First-principles data

Calculations on orthorhombic FeSe2O5 in Pbcn with r2SCAN+U yield a V/N of 13.9 Å3/atom.

Calculations on orthorhombic CaYAl3O7 in Cmm2 with r2SCAN yield a V/N of 12.4 Å3/atom.

Calculations on C4H3Cl2NS in P21/c (at 6 GPa) with PET-OMAD-S+D3(BJ) (machine-learned potential) yield a V/N of 10.7 Å3/atom. As measured, C4H3Cl2NS (P21/c) at ambient pressure has a volume of 15.05 Å³/atom (293 K, diffraction).

Calculations on rhombohedral CoCr2TiSe6 in R3 with PBEsol yield a V/N of 18.1 Å3/atom.